We ran r2SCAN on V2MnRh in P4/mmm and found that its minimum V–Mn interatomic distance is 2.56 Å and its minimum V–Rh interatomic distance is 2.64 Å.
When monoclinic V4BaO9 in P2/c is calculated with r2SCAN+U, the c-axis hole mass m_h,c is 2.2 m₀ and the m*_h,b is 2.6 m₀.
We ran HSE06 with spin–orbit coupling on holes in ZrP2O6F2 in P-3m1 and found that its maximum PF/τ at 300 K is 9.4 ×10¹⁰ W/(m K² s), its maximum PF/τ at 600 K is 17 ×10¹⁰ W/(m K² s) and its maximum PF/τ at 900 K is 22 ×10¹⁰ W/(m K² s).
When Pt_{Mg}^0 (site 2 of 3) in orthorhombic AlPt6Mg5 in Immm (24-atom cell, from the pure elements) is calculated with PBEsol, the E_f is 1.3 eV.
We ran r2SCAN on HgMg2SSe2 in P3m1 (remark: without LO-TO splitting) and found that its maximum zone-center phonon frequency (no LO-TO splitting) is 341 cm⁻¹.
When triclinic C14H18Cl2N2Pd in P-1 is calculated with r2SCAN+rVV10, the m_h* (7° from b) is 21 m₀ and the effective mass of holes in a direction inclined at 14° to [101] is 47 m₀.
We ran r2SCAN+rVV10 on Fr2KSbBr6 in Fm-3m and found that its Fr-site V_zz is 0.00 ×10²¹ V/m², its K-site V_zz is 0.00 ×10²¹ V/m², its Sb-site V_zz is 0.00 ×10²¹ V/m², its Br-site V_zz is 21.3 ×10²¹ V/m², its asymmetry parameter of the electric field gradient at Br is 0.00 and its Br quadrupolar coupling magnitude is 159 MHz.
We ran MN12-SX on tetragonal Li2Na2SeTe in P4mm and found that its calculated band-gap energy is 3.1 eV.
We ran r2SCAN+U on monoclinic W2Y2O7 in C2/m (remark: One compound that might be among its lowest competing phases, W8O21 (from the Materials Project, space group Pbam, with 116 atoms in its primitive cell), went uncalculated, so the energy above the hull may be too low) and found that its E above hull is 52 meV atom⁻¹.
We ran r2SCAN+rVV10 on cubic Al (100) grown on orthorhombic BaMgF4 (010) and found that its smallest cross-interface atomic separation is 2.07 Å and its potential step due to the interface dipole is 1.33 eV.
When BaCa2SbAs in P4mm is calculated with r2SCAN (remark: signs depend on the cell's orientation), the second-order nonlinear coefficient d31 is 22.2 pm/V and the second-order nonlinear coefficient d33 is -6.92 pm/V.
When orthorhombic Cu2MgSiS4 in Pmn21 (+0.5% biaxial strain in the (001) plane) is calculated with PBEsol, the orientationally averaged effective hole mass (harmonic average) is 0.748 m₀, the total energy per atom referenced to zero strain is 0.351 meV atom⁻¹ and the avg. in-plane stress (+ = tension) is 0.713 GPa.
When crystalline Nb3HfC4 on amorphous HfO2 with 4.5 O/nm² between them is calculated with r2SCAN with HSE06 band edges (remark: a learned potential made the glass; doubtful), the Schottky barrier Φ_p is 3.991 eV.
We ran HSE06 on YMgFe2O6 in P1 and found that its calculated band-gap energy is 1.3 eV.
When orthorhombic Co5W in Cmmm is calculated with BLYP, the D(E) averaged from about 0.2 eV below to about 0.2 eV above E_F is 1.271 states/eV per atom, the spin polarization around the Fermi energy is -24.96 % and the largest atomic spin magnetic moment is 0.941 μB.
When Zr2Mn3Al in P63/mmc is calculated with r2SCAN (remark: With all its spins parallel, the crystal lies 44 meV per spin above this order in r2SCAN, which is far more than in the model. So its spins don't follow the model, and none of these values can be relied on), the avg. spin mag. moment per Mn integration sphere is 3.29 μB.
When monoclinic PtNb3Ta in Cm is calculated with LDA, the D(E) averaged from about 0.4 eV below to about 0.4 eV above E_F is 0.861 states/eV per atom.
When orthorhombic Hf3GeN in Cmcm is calculated with r2SCAN, the small-sphere absorption in water over the 400–700 nm range is 16 μm²/μm³ and the small-sphere absorption in water over the 700–1350 nm range is 5.9 μm²/μm³.
When Sc6SiP2Te3 in C2/m is calculated with r2SCAN, the reflectivity at 450 nm is 35 %, the reflectivity at 550 nm is 35 %, the reflectivity at 633 nm is 39 % and the reflectivity at 650 nm is 40 %.
We ran r2SCAN on monoclinic Ag2Mg3Y2 in C2/m and found that its second-order elastic constant C46 is 0.4 GPa.
When Cd4Mg2STe5 in P3m1 is calculated with r2SCAN, the lowest optical-branch frequency at the BZ center (negative for an imaginary mode) is 19.49 cm⁻¹.
When the (101) surface plane of tetragonal NiMgO2 in I41/amd (MgO termination above NiO) is calculated with r2SCAN+U, the shift of the outer Mg atoms toward the vacuum, relative to the slab midplane is -0.10 Å and the shift of the outer O atoms toward the vacuum, relative to the slab midplane is 0.01 Å.
When hexagonal SnNiO2 in P63/mmc is calculated with HISS (remark: not the ground state), the volume is 13 Å³/atom.
We ran PBEsol+SOC on tetragonal Mg2Pt2La in P4/mmm (remark: doubtful: it includes the strain energy of another functional's geometry) and found that its ΔE_f is -0.8 eV per atom.
We ran r2SCAN+rVV10 on CdLa2MnO6 in R3 (R3 order with 43% unlike pairs) and found that its net spin moment is 0.3 Bohr magnetons per atom.
We ran r2SCAN+rVV10 on monoclinic PuBr3 (plutonium tribromide) in C2/m and found that its ΔE_f is -1.9 eV per atom. As measured, PuBr3 (PuBr3 type, Cmcm) has a formation enthalpy of -2.04 eV/atom.
When triclinic Cu2MgP2O8 in P-1 (temperature: 300) is calculated with Boltzmann equation in the hybrid HSE06, the phonon ⟨Γ/ω⟩ at 300 K (HSE06, BTE) is 3.75 % and the κ_C/(κ_P + κ_C) at 300 K (phonon BTE, HSE06) is 20.54 %.
We ran r2SCAN on hexagonal Zn3Pd2Ce in P6/mmm and found that its Zn 3d electron count per atom (filled states) is 10 and its DOS-weighted average of E − E_F over occupied Zn 3d states is -7.41 eV.
We ran r2SCAN on tetragonal GaRu5Hf2Si2 in P4/mbm and found that its interband ε_2 at 0.5 eV is 30, its interband ε_2 at 0.75 eV is 8.6, its interband ε_2 at 1 eV is 7.5, its interband ε_2 at 1.25 eV is 13, its interband ε_2 at 1.5 eV is 19 and its interband ε_2 at 2 eV is 20.
We ran r2SCAN+U and HSE06 on BaCr2(P2O7)2 in P-1 and found that its frequency of the highest polar LO mode is 1291 cm⁻¹.
When hexagonal Al3Ti4 in P6/mmm (+1% uniaxial strain along [11-20]) is calculated with HSE06, the volume is 16 Å³/atom.
When tetragonal PtNiTa4 in P4/mcc is calculated with r2SCAN, the interband ε_2 at 3 eV is 17 and the interband ε_2 at 5 eV is 12.